First-principles data

| formula | space group | case | method | remark | result | lab value |
|---|---|---|---|---|---|---|
| zinc blende HgSe | - | - | r2SCAN+rVV10 | - | shear modulus 12 GPa; Young's modulus 35 GPa | shear modulus 14.8 GPa (isotropic average of measured elastic constants) |
| Hf3Se4Te2 | P-3m1 | - | r2SCAN+D3(BJ) | - | density of states within about 0.2 eV of the Fermi level 0.121 states/eV per atom | - |
| KFe(SO4)2 | P-3, No. 147 | - | HSE06 hybrid DFT | - | calculated band gap 3.73 eV | - |
| Heusler-type Mn3Si | - | - | r2SCAN meta-GGA | - | mean phonon frequency (Mn) 238 cm-1; mean phonon frequency (Si) 271 cm-1 | - |
| Ti3GaC | Pm-3m, No. 221 | (001) biaxial strain, ε = -3% | PET-OMat-S (machine-learned potential) | - | volume 13.8 Å³ per atom | - |
| Cs2O2 | Immm, No. 71 | N substituting for O, under the most favorable growth conditions for the defect | r2SCAN+rVV10 with HSE06 band edges | - | formation energy with Fermi level at valence band top (charge +1) 0.60 eV; formation energy with Fermi level at valence band top (charge 0) 1.33 eV; formation energy with Fermi level at valence band top (charge -1) 4.09 eV | - |
| TaMo2Cr | P4mm | - | r2SCAN meta-GGA | - | reflectance (450 nm) 59 %; reflectance (550 nm) 57 %; reflectance (633 nm) 58 %; reflectance (650 nm) 58 % | - |
| NiSi | Pmmn, No. 59 | shear strain of +3.38% between the [001] and [010] directions | r2SCAN meta-GGA | - | lowest optical phonon at the zone centre (negative if imaginary) 186.9 cm⁻¹ | - |
| β-Ga2O3 | C2/m, No. 12 | C substituting for O paired with In substituting for Ga | HSE06 hybrid DFT | C_O–In_Ga(+4) may not be converged | net spin moment (charge +4) 0 μB | - |
| Ba2SnS4 | Ama2 | - | r2SCAN+rVV10 and r2SCAN | - | strongest Raman line 330 cm-1; strongest Raman line percent of area 45; strongest Raman line efficiency 1300 ×10⁻⁹ per cm per sr; total Raman efficiency 2900 ×10⁻⁹ per cm per sr; mean electronic permittivity 4.71 | - |
| Mo3Ni2Pt4 | C2/m | - | r2SCAN meta-GGA | - | reflectance (450 nm) 64 %; reflectance (550 nm) 65 %; reflectance (633 nm) 64 %; reflectance (650 nm) 64 % | - |
| LaRhAsN | P4/nmm, No. 129 | - | r2SCAN meta-GGA | - | site moments (Rh) 0.07 μB | - |